Computed values

CuCr2O6 (space group P-1), (01-1) face, O termination above Cr, from the bulk band edges / HSE06 / surface electron affinity χ 6.41 eV
Cu2CdSiSe3S (space group Cm), (010) face, Cu termination above Se, from the bulk band edges / HSE06 / surface electron affinity χ 4.34 eV
Na3SbO4 (space group P2/c), (011) face, O termination above 2 Na, from the bulk band edges / r²SCAN / surface electron affinity χ 2.12 eV
BaSrAg2Se2F2 (space group P4mm), (100) surface, ending in BaAgSeF over SrAgSeF, from the bulk band edges / HSE06 / surface electron affinity χ 2.11 eV
LaY3O6 (space group C2), (001) surface, ending in Y over O, from the bulk band edges / r²SCAN / surface electron affinity χ 0.32 eV
ordered K0.75Li0.25Si (space group Pnma), (001) face, 2 K termination above KSi, from the bulk band edges / r²SCAN / surface electron affinity χ 0.57 eV
Ag2F5 (space group P-1), (001) face, F termination above F and F, from the bulk band edges / HSE06 / surface electron affinity χ 8.42 eV
SrCu4S3 (space group Cmcm), (100) surface, ending in SrCu4S3 over SrCu4S3, from the bulk band edges / r²SCAN / surface electron affinity χ 4.01 eV
GeS (space group P4/nmm), (103) surface, ending in S over Ge and S, from the bulk band edges / r2SCAN+rVV10 / surface electron affinity χ 3.72 eV; vs experimental value: GeS (Pnma): surface electron affinity = 4.11 eV (photoemission ionisation energy minus band gap)
ZnAl4O7 (space group C2/c), (110) surface, ending in O over Al, from the bulk band edges / HSE06 / surface electron affinity χ 2.18 eV
BaPO3F (space group P21/c), (10-1) face, OF termination above F, from the bulk band edges / r²SCAN / surface electron affinity χ 0.63 eV
Ba3Ti2O7 (space group I4/mmm), (001) face, BaO termination above TiO2, from the bulk band edges / r²SCAN / surface electron affinity χ 0.99 eV